Computed values

compound, symmetry, case, theory, atomic volume [Å³ per atom], experiment
monoclinic LiSbBr4, No. 10, -, r2SCAN+rVV10, 28.9, -
Sc4RuNi2Zn, R-3m, -, r²SCAN, 16.5, -
triclinic Sn2BaAsN, No. 1, -, r²SCAN, 32.5, -
Sr2EuMoO6, C2/m, -, r²SCAN, 14.4, -
orthorhombic Al2PtCu, No. 47, -, r²SCAN, 13.7, -
tetragonal CuEuGe3, No. 107, -, MACE-MPA-0 (machine-learned potential), 20.1, -
cubic tungsten triselenide, No. 204, biaxially strained by -3% in the (001) plane, PBEsol, 20.6, -
tetragonal NbTiHfN3, No. 107, at 1.5 gigapascals, SevenNet-0 (machine-learned potential), 10.9, -
trigonal Co2NiSi2, No. 156, -, OFR2, 11.5, -
monoclinic neodymium dioxide, No. 12, -, PBEsol, 13.9, -
rhombohedral AuLuO2, No. 166, -, r²SCAN, 15.7, -
orthorhombic strontium tin oxide, No. 74, biaxially strained by -1% in the (100) plane, rigid-ion Morse (force field), 13.2, unstrained SrSnO3 (Pnma): volume 13.07 Å³/atom (diffraction)